Task: estimate the DFT (PBEsol) result for trigonal SnIr2Ge [P-3m1, no. 164] (superlattice with 2/2 periodicity).
Answer: volume 17.7 Å³ per atom

Q: What does DFT (r2SCAN) give for tetragonal LaB4 [P4/mbm, no. 127]?
A: The volume is 11.2 Å³ per atom.
Experimentally, LaB4 (P4/mbm) has a volume of 11.21 Å³/atom (diffraction).